First-principles data

At the r2SCAN+rVV10 level, Tl₅Cu₃Br₉ (space group Cm) shows a computed min. direct gap of 0.35 eV.

According to HSE06 hybrid DFT, Pa₂W₂O₁₁ (space group Cmm2) has a computed min. direct gap of 4.00 eV.

According to HSE06+D3, UWO₆ (space group R-3) has a computed min. direct gap of 3.41 eV, a calculated density of 7.58 g/cm3 and an E_hull (compound itself excluded from the hull) of 95 meV atom⁻¹.

According to HSE06 hybrid DFT, Hg2SO4 (space group C2) has a computed min. direct gap of 4.08 eV.

At the HSE06 hybrid DFT level, CsAu₃S₂ (space group P-3m1) shows a computed min. direct gap of 3.04 eV.

According to HSE06 hybrid DFT, Li7NTe2 (space group Fd-3m) has a computed min. direct gap of 0.99 eV, a calculated density of 2.86 g/cm3 and an E_hull (compound itself excluded from the hull) of 248 meV atom⁻¹.

At the r2SCAN+U level, Ba2YFe3O8 (space group P4/mmm) shows a computed min. direct gap of 1.72 eV.

At the HSE06 hybrid DFT level, Y2GeI2 (space group P-3m1) shows a computed min. direct gap of 1.01 eV.

According to HSE06 hybrid DFT, RbHgGeF₆ (space group P-1) has a computed min. direct gap of 5.53 eV, a computed band gap including spin-orbit coupling of 5.51 eV, a calculated density of 4.20 g/cm3 and an E_hull (compound itself excluded from the hull) of 37 meV atom⁻¹.

According to HSE06 hybrid DFT, Li3Ag9Au4Te8 (space group C2) has a computed min. direct gap of 0.67 eV and a computed band gap including spin-orbit coupling of 0.59 eV.

At the HSE06 hybrid DFT level, Ba₂SrNbO₅(OH) (space group Cm) shows a computed min. direct gap of 5.05 eV.

At the HSE06 hybrid DFT level, HgV2O6 (space group C2/m) shows a computed min. direct gap of 3.30 eV.

According to HSE06 hybrid DFT, Cu4HfS3 (space group P-43m) has a computed min. direct gap of 1.49 eV, a calculated density of 6.73 g/cm3 and an E_hull (compound itself excluded from the hull) of 205 meV atom⁻¹.

In the lab, RbLuO2 (R-3m) shows a density of 7.6 g/cm³. At the r2SCANh level, RbLuO₂ (space group R-3m) shows a computed min. direct gap of 5.01 eV, a calculated density of 7.50 g/cm3 and an E_hull (compound itself excluded from the hull) of -103 meV atom⁻¹.

When UO3 (P21) is measured, the band gap is 2.17 eV (experimental value quoted from Idriss). According to HSE06 hybrid DFT, η-UO₃ has a computed min. direct gap of 3.81 eV.

According to r2SCAN meta-GGA, GdHTe (space group P-6m2) has a computed min. direct gap of 2.06 eV.

According to HSE06 hybrid DFT, Y₃O₃ICl₂ (space group C2/m) has a computed min. direct gap of 4.59 eV.

According to HSE06 hybrid DFT, Sr₄AuN₂I (space group R-3m) has a computed min. direct gap of 1.36 eV.

According to r2SCAN meta-GGA, Li₂FeInO₄ (space group Amm2) has a computed min. direct gap of 2.20 eV.

According to HSE06 hybrid DFT, T2-MgAl₂C₂ has a computed min. direct gap of 3.84 eV.

According to HSE06 hybrid DFT, SiCH₂Br₂ (space group C2/m) has a computed min. direct gap of 4.84 eV.

In the lab, SrGa2Te4 (I4/mcm) shows a band gap of 0.93 eV (powder, 295 K, diffuse reflectance). According to HSE06 hybrid DFT, SrGa₂Te₄ (space group I-4) has a computed min. direct gap of 2.58 eV and a calculated density of 4.96 g/cm3.

In experiments on Na6ZnS4 (P63mc), the band gap is 3.47 eV (diffuse reflectance). At the r2SCAN+rVV10 level, Na6ZnS4 (space group P63mc) shows a computed min. direct gap of 2.69 eV.

According to HSE06 hybrid DFT, YSnSbO₆ (space group P312) has a computed min. direct gap of 5.24 eV and a calculated density of 6.03 g/cm3.